DFT results

With r2SCAN+rVV10, we obtain for TmCrTeO6 (No. 163) an energy of formation of -2.4 eV per atom.
With PET-MAD, harmonic (on a structure that the potential relaxed and DFT didn't), we obtain for LiPd2GaO6 (C2/m) a lowest optical phonon at Γ (negative if imaginary) by a learned potential of 115 cm⁻¹, a highest phonon at Γ without the LO shift by a learned potential of 576 cm⁻¹, a lowest phonon among the waves that double the cell (negative if imaginary) by a learned potential of 38 cm⁻¹, a most imaginary phonon (negative, or 0 if there is none) by a learned potential of 0 cm⁻¹, a top of the phonon spectrum by a learned potential of 613 cm⁻¹ and a mean phonon frequency by a learned potential of 377 cm⁻¹.
Calculations on PWO (No. 141) with r2SCAN+rVV10 yield a net moment of 0.0 μB per atom.
With optB88-vdW, we obtain for B2 CuSc a density of states within about 0.2 eV of the Fermi level of 0.685 states/eV per atom and a mean Fermi velocity of 4.855 10⁵ m/s.
Calculations on a sheet of ZrSnS2Se2 (P2/m) (2 layers) with PBE+D3(BJ) yield a cleavage energy of 0.4 J/m².
Calculations on BaPb2S3 (C2/m) with r2SCAN+rVV10 yield a hole mass in the heaviest direction of 1.80 mₑ, a holes' distance to the next band at their edge of 0.63 eV, an electrons' least distance to the next band, among the states near their edge of 0.70 eV, a holes' least distance to the next band, among the states near their edge of 0.40 eV, a distance from the electrons' edge to the other spin's of 0.00 eV and a distance from the holes' edge to the other spin's of 0.00 eV.
Calculations on tetragonal indium monotelluride with r2SCAN+rVV10, for the best-conducting or the mean polarisation yield a photon energy at which transitions between bands give an ε2 of 1 for the best-conducting or the mean polarisation of 1.10 eV.
Calculations on As3SeCl (P31m) with r2SCAN+rVV10 yield a volume of 27 Å³ per atom.
Calculations on YMgAu2 (No. 225) with PBE yield a volume of 21 Å³ per atom.
With r2SCAN, we obtain for Dion–Jacobson layered perovskite CsLaNb2O7 a density of 5.47 g/cm³, an energy above competing phases of 11 meV/atom and a cohesive energy of 6.48 eV/atom.
Calculations on Na3Cu7S7 (No. 187) with r2SCAN yield an energy of formation of -0.6 eV per atom.
With r2SCAN, we obtain for KBeBO3 (C2/m) an energy of formation of -2.6 eV per atom.
With PBE0, we obtain for MgZn2O3 (P3m1) a computed band gap of 3.7 eV. Measurements on MgZn2O3 (alloy, P63mc) find a band gap of 3.99 eV (film, optical transmission).
Calculations on the Si2SnGe (110) surface (No. 123) (d_slab = 10.9 Å) with PBE yield a mean distance to the nearest neighbour of 2.640 Å, a distance between the film's outermost nuclei of 9.956 Å and a shortest distance between two atoms of 2.497 Å.
Calculations on K2ZrBr2Cl4 (No. 128) with DD-r2SCANH with spin-orbit coupling yield an excess of the least direct gap over the band gap by DD-r2SCANH of 0.00 eV.
With PBEsol, we obtain for TaNbSi (No. 156) a resistivity times mean free path, ρλ (mean over directions) of 12.68 10⁻¹⁶ Ω m², a resistivity times mean free path, ρλ (in the basal plane) of 11.24 10⁻¹⁶ Ω m², a resistivity times mean free path, ρλ (along c) of 17.03 10⁻¹⁶ Ω m², a Poisson's ratio (Hill average) of 0.394, a longitudinal speed of sound in a polycrystal of 4.796 km/s and a transverse speed of sound in a polycrystal of 2.009 km/s.
Calculations on HfZrAu2Ga2 (P-6m2) with r2SCAN yield a net moment of 0.0 μB per atom.
With rSCAN, we obtain for In2AlN3 (No. 119) a volume of 14 Å³ per atom.
Calculations on LuNiB4 (Cmmm) with PBEsol, quasi-harmonic to first order yield a mean linear thermal expansion at 300 K by PBEsol of 7.4 10⁻⁶/K, a mean linear thermal expansion from 300 to 1000 K by PBEsol of 9.3 10⁻⁶/K, a mean Grüneisen parameter at 300 K by PBEsol of 1.49 and a thermal pressure coefficient at 300 K by PBEsol of 4.59 MPa/K.
With r2SCAN, we obtain for Mn2RuTlTe (No. 129) a density of 8.50 g/cm³, an energy above competing phases of 77 meV/atom, a cohesive energy of 3.63 eV/atom and a states at Fermi level of 0.50 per eV per atom.
Calculations on Eu2AlTaO6 (No. 225) with HSE06 yield a band gap by HSE06 of 2.04 eV.
Calculations on AgMgF5 (No. 11) with r2SCAN yield a density of 3.77 g/cm³, an energy above competing phases of 34 meV/atom and a cohesive energy of 3.56 eV/atom.
Calculations on tungsten(VI) oxide (No. 173) with LDA, an upper bound yield a depth of the polar well of 5.2 meV per atom and a barrier to reversing the polarisation of 5.2 meV per atom.
With r2SCAN+U, we obtain for Rb2CrF5 (No. 123) a computed least direct gap of 3.36 eV.
With PBEsol, we obtain for wurtzite indium phosphide (No. 186) a lowest optical phonon at the zone centre (negative if imaginary) of 50.00 cm⁻¹.
With r2SCAN, we obtain for BeWN2 (R3m) a hole mass in the heaviest direction of 0.94 mₑ, a holes' distance to the next band at their edge of 3.00 eV, an electrons' least distance to the next band, among the states near their edge of 0.59 eV and a holes' least distance to the next band, among the states near their edge of 3.00 eV.
With r2SCAN, we obtain for TlAgF6 (P-1) a computed least direct gap of 1.47 eV.
With HSE06, we obtain for Pb2TiReO6 (No. 2) a volume of 12 Å³ per atom.
With LDA, we obtain for ilmenite-type MgGeO3 (R-3) a computed smallest direct gap of 4.288 eV. In experiments on MgGeO3 (Pbca), the optical gap is 5.68 eV (polycrystal, 295 K, diffuse reflectance).
With PBE, we obtain for the BaIr2Ga2 (001) surface (No. 129) a surface energy of 0.9 J/m².
Calculations on tetragonal Zr2Cu with r2SCAN, harmonic yield a lowest optical phonon at Γ (negative if imaginary) by r2SCAN of 126 cm⁻¹, a highest phonon at Γ without the LO shift by r2SCAN of 214 cm⁻¹, a lowest phonon among the waves that double the cell (negative if imaginary) by r2SCAN of 21 cm⁻¹, a most imaginary phonon (negative, or 0 if there is none) by r2SCAN of 0 cm⁻¹, a top of the phonon spectrum by r2SCAN of 214 cm⁻¹ and a mean phonon frequency by r2SCAN of 135 cm⁻¹.
With PBEsol, we obtain for cubic boron arsenide (No. 216) a Poisson's ratio (Hill average) of 0.151, a longitudinal speed of sound in a polycrystal of 7.731 km/s, a transverse speed of sound in a polycrystal of 4.955 km/s and an elastic Debye temperature of 678.0 K. As measured, it has a Poisson's ratio of 0.22 (cubic) and a Debye temperature of 800 K (zincblende).